Electron affinity
- rhenium: 5.8 kJ/mol
- osmium: 104 kJ/mol
- iridium: 151 kJ/mol
- platinum: 205 kJ/mol
- gold: 223 kJ/mol
- mercury: no stable anion
- thallium: 31 kJ/mol
- lead: 34 kJ/mol
- bismuth: 91 kJ/mol
- astatine: 233 kJ/mol